Computed values

[r2SCAN] C40 tantalum disilicide (P6_422, No. 181): volume = 14 Å³/atom [measured: volume 14.47 Å³/atom (diffraction)]
[HSE06] Cd2Fe(PO4)2 (P-1, No. 2): theoretical least direct gap = 3.24 eV
[r2SCAN+rVV10] Sr5Bi3Br (P6_3/mcm, No. 193): energy above hull = 0.0 meV/atom, cohesive energy = 3.50 eV/atom, density = 6.09 g/cm³, formation energy with spin-orbit coupling = -1.387 eV/atom
[r2SCAN+U] calcite-type VBO3 (R-3c): magnetisation = 0.52 T [measured: saturation moment per atom 0.362 μB (single crystal, static magnetisation)]
[r2SCAN] Zr6CoNi (Amm2, No. 38): field gradient Vzz (Co) = 6.36 ×10²¹ V/m², field gradient's asymmetry (Co) = 0.10, quadrupole coupling size (Co) = 64.6 MHz, highest NQR line (Co) = 13.8 MHz, field gradient Vzz (Ni) = 6.17 ×10²¹ V/m², field gradient's asymmetry (Ni) = 0.27
[r2SCAN] Y4IrAu3 (P4/mmm, No. 123): colour CIELAB (L*) = 68, colour CIELAB (a*) = 7, colour CIELAB (b*) = 7, colour CIELAB (C*) = 10
[r2SCAN+rVV10] K3CeBi2Te6 (C2/m): energy above hull = 6 meV/atom, cohesive energy = 3.31 eV/atom, density = 5.41 g/cm³, formation energy with spin-orbit coupling = -0.989 eV/atom
[PBEsol] ordered Mg0.2Zn0.8S (R-3m, No. 166): lowest optical phonon at the zone centre (negative if imaginary) = -109.1 cm⁻¹
[HSE06 + SOC] Ag2HgGeTe3Se (Cm): undoped Seebeck coefficient with scattering by density of states (300 K) = -572 μV/K, undoped Seebeck coefficient with scattering by density of states (600 K) = -316 μV/K, undoped Seebeck coefficient with scattering by density of states (900 K) = -218 μV/K
[r2SCAN] Zr7N8 (P-1, No. 2): absorption of a small sphere in water (400 to 700 nm) = 33 μm²/μm³, absorption of a small sphere in water (700 to 1350 nm) = 6.9 μm²/μm³
[r2SCAN+U] W7PoO24 (P-1): bulk modulus = 54 GPa
[PBE0+SOC] SrCaNI (P-3m1, No. 164): theoretical band gap = 3.7 eV